When Ba3Fe2O6 (P21/c) is calculated with r²SCAN+U, the bulk modulus is 57 GPa.
We ran r²SCAN on W2B (I4/m, no. 87) and found that its bulk modulus is 346 GPa.
We ran r²SCAN on SrPt3O6 (C2/m, no. 12) and found that its bulk modulus is 93 GPa.
When MgAu4Zn2Sn (R-3m) is calculated with r²SCAN, the bulk modulus is 81 GPa.
When hexagonal Al4SiC4 is calculated with r²SCAN, the bulk modulus is 180 GPa. When it is measured, the bulk modulus is 182 GPa (powder, 295 K, energy-dispersive synchrotron X-ray diffraction to 6 GPa).
When ordered Mg0.5Cd0.5Se (I-42d, no. 122) is calculated with PET-MAD-S 1.6 (machine-learned potential), the bulk modulus is 48 GPa.
When TaNb6Ru (I4/mmm) is calculated with r²SCAN, the bulk modulus is 196 GPa.
We ran r²SCAN+rVV10 on Ba2CdTe4 (Pc, no. 7) and found that its bulk modulus is 31 GPa.
When Ti2Ga3Al (Cmmm) is calculated with r²SCAN, the bulk modulus is 117 GPa.
When Hf2MoZn (P4/mmm, no. 123) is calculated with r²SCAN, the bulk modulus is 144 GPa.
We ran r²SCAN on Y7Zn (P4/mmm, no. 123) and found that its bulk modulus is 43 GPa.
We ran r²SCAN+rVV10 on ScSe3 (Cmcm, no. 63) and found that its bulk modulus is 60 GPa.
When CsCuC2 (P42/mmc, no. 131) is calculated with r²SCAN, the bulk modulus is 30 GPa.
When PbTi2O6 (C2/m, no. 12) is calculated with r²SCAN, the bulk modulus is 160 GPa.
When spinel MgSc2Se4 (Fd-3m) is calculated with r²SCAN, the bulk modulus is 63 GPa.
We ran r²SCAN on Ag2HgGeS4 (I-42m) and found that its bulk modulus is 61 GPa.
When Tl3S2 (P21/m) is calculated with r²SCAN+rVV10, the bulk modulus is 30 GPa.
We ran r²SCAN on Y2PdIn8 (P4/mmm) and found that its bulk modulus is 67 GPa.
We ran r²SCAN on Mn2TiSe4 (Cm, no. 8) and found that its bulk modulus is 52 GPa.
We ran r²SCAN on AgZn3 (Pmm2, no. 25) and found that its bulk modulus is 101 GPa.
We ran r²SCAN on Hf2ZrCo2Si3 (Cmcm, no. 63) and found that its bulk modulus is 173 GPa.
When SrCa2CdO4 (Cmmm, no. 65) is calculated with r²SCAN+rVV10, the bulk modulus is 120 GPa.
When C10H6Br4Cl2HgN2 (P-4b2, no. 117) is calculated with r²SCAN+rVV10, the bulk modulus is 16 GPa.
When Mg3ZnIn (C2/m, no. 12) is calculated with PET-OMat-S (machine-learned potential), the bulk modulus is 40 GPa.
We ran r²SCAN on MnCuAs (Pnma) and found that its bulk modulus is 94 GPa.
We ran r²SCAN on NaGaSe2 (I-42d, no. 122) and found that its bulk modulus is 31 GPa.
We ran r²SCAN on Ta3AsP6O24 (R3) and found that its bulk modulus is 55 GPa.
When CdZn3Se3Te (P3m1, no. 156) is calculated with WC, the bulk modulus is 59 GPa.
When NiRu3Ga4 (Pmmm, no. 47) is calculated with r²SCAN, the bulk modulus is 211 GPa.
When In2BP3 (I-4m2, no. 119) is calculated with PET-OMAD-S (machine-learned potential), the bulk modulus is 85 GPa.
When GeSi2As3 (C2/m, no. 12) is calculated with r²SCAN+rVV10, the bulk modulus is 33 GPa.
We ran MACE-MPA-0 (machine-learned potential) on Zr2NiAsP (P63/mmc, no. 194) and found that its bulk modulus is 170 GPa.